DFT results

* YScO$_{2}$S in P4mm, n-type conduction: HSE06 + SOC highest power factor over relaxation time (300 K) 7.5 ×10¹⁰ W/(m K² s), highest power factor over relaxation time (600 K) 23 ×10¹⁰ W/(m K² s), highest power factor over relaxation time (900 K) 42 ×10¹⁰ W/(m K² s)
* rubidium potassium neptunium chloride (Rb$_{2}$KNpCl$_{6}$) in P2$_{1}$/c: r2SCAN+rVV10 energy above hull 36 meV/atom, cohesive energy 3.93 eV/atom, density 3.33 g/cm³, formation energy with spin-orbit coupling -2.365 eV/atom
* UNCl (uranium nitride chloride) in P4/nmm: r²SCAN elastic constant (C11) 184 GPa, elastic constant (C12) 65.5 GPa, elastic constant (C13) 55.4 GPa, elastic constant (C33) 91.5 GPa, elastic constant (C44) 35.4 GPa, elastic constant (C66) 96.2 GPa
* Y3MnNi8 in R3m: r²SCAN bulk modulus 134 GPa
* NiIrCuGa intermetallic in Pmmm: r²SCAN states at the Fermi level per eV per atom of its element (Ni 3d) 0.86, states at the Fermi level per eV per atom of its element (Ir 5d) 1.04, states at the Fermi level per eV per atom of its element (Cu 3d) 0.33, states at the Fermi level per eV per atom of its element (Ga 4s) 0.089, states at the Fermi level per eV per atom of its element (Ga 4p) 0.15
* PtCu$_{2}$Al$_{4}$ intermetallic in Cmmm: PET-OMAD-S (machine-learned potential) lowest optical phonon at the zone centre (negative if imaginary) 69.74 cm⁻¹
* γ-elemental boron, $\mathrm{Ag_{B}}$: r2SCAN, against HSE06's band edges defect's donor level, below the conduction-band bottom 0.43 eV, defect's acceptor level, above the valence-band top 1.92 eV, defect's deepest level, from the nearer band edge 0.98 eV
* Al$_{9}$Si$_{2}$O$_{16}$(BO$_{3}$) in Cm: r²SCAN (remark: signs depend on the cell's orientation) piezoelectric strain coefficient (d31) -2.6 pC/N, piezoelectric strain coefficient (d32) 1.6 pC/N, piezoelectric strain coefficient (d33) -0.4 pC/N, piezoelectric strain coefficient (d35) -2.7 pC/N
* LaPtAu in Imm2: r²SCAN formation energy -0.99 eV per atom
* Cu2CdGeSeS3 in Cm, In on Cd's site: HSE06 transition level above valence band (+1/0) 1.40 eV, transition level below conduction band (+1/0) 0.01 eV
* laihunite (Fe$_{3}$Si$_{2}$O$_{8}$), temp. 300 K: r2SCAN+U cubic forces at classical thermal displacements percent of harmonic 14, four phonon percent of heat carrying phonons scattering 4, tunnelling percent of conductivity 7
* D03 Fe$_{3}$Co: r²SCAN share of the positive part of the expansion at 300 K that modes with a negative Grüneisen parameter cancel, by r2SCAN 0.00 %, mean linear thermal expansion at 300 K in the full quasi-harmonic approximation by r2SCAN 10.9 10⁻⁶/K
* rubidium protactinium oxide (RbPaO$_{3}$) in Pm-3m: a photodiode's simulation (drift-diffusion, with HSE06's gap and AMSET on r2SCAN's bands) bandwidth-efficiency product 0.00 GHz, quantum efficiency at 266 nm 0.00 %
* Ca$_{6}$TeSe$_{5}$ in C2/m: r2SCAN+rVV10 mean on site force constant (Ca) 77 N/m, mean on site force constant (Te) 99 N/m, mean on site force constant (Se) 82 N/m
* trigonal magnesium chloride (0001) deposited on cubic gallium nitride (110): r2SCAN+rVV10 work of separation 0.278 J/m², shortest distance across 3.07 Å, interface dipole -0.355 eV
* scheelite-type KTcO4 in I41/a, +0.8% biaxial strain in the (001) plane: PBEsol (remark: doubtful) hole mass (harmonic mean over directions) 5.157 m_e
* Li5Se in P-62m: vdW-DF2 density of states within about 0.2 eV of the Fermi level 0.369 states/eV per atom
* ThCr2Si2C in P4/mmm, (102) surface, slab: large: r²SCAN adsorption energy of S by r2SCAN -2.30 eV
* sodium lanthanum silver silicide (NaLaAgSi$_{3}$) in Fmmm: r²SCAN shear modulus 40 GPa, Young's modulus 100 GPa
* monoclinic purple tungsten oxide: BLYP lattice constant a 14.298 Å, lattice constant b 3.839 Å, lattice constant c 18.017 Å, cell angle β 110.62 degrees [observed: a = 18.329, b = 3.784, c = 14.037 Å (polycrystal, powder X-ray diffraction, on the paper's own axes)]
* V$_{3}$AsTe$_{3}$ in P6$_{3}$/m: HSE06 theoretical least direct gap 0.27 eV
* tetragonal zircon bismuth vanadium tetraoxide in I4$_{1}$/amd, $\mathrm{H_{i}}$: r2SCAN with HSE06 band edges (remark: further charges may be stable) zero phonon line (hole capture at charge 0) 2.76 eV, relaxation energy (hole capture at charge 0) 0.99 eV, mean phonon energy (hole capture at charge 0) 82 meV, lower bound on the Huang Rhys factor (hole capture at charge 0) 12.2, classical barrier to nonradiative capture (hole capture at charge 0) 0.79 eV, emission peak if radiative (hole capture at charge 0) 1.77 eV
* Ba$_{6}$RhPdAu$_{2}$ intermetallic in R3: r²SCAN states at the Fermi level 0.70 per eV per atom
* Sc2CrGa3 in P63/mmc: r²SCAN net magnetic moment 0.52 μB per atom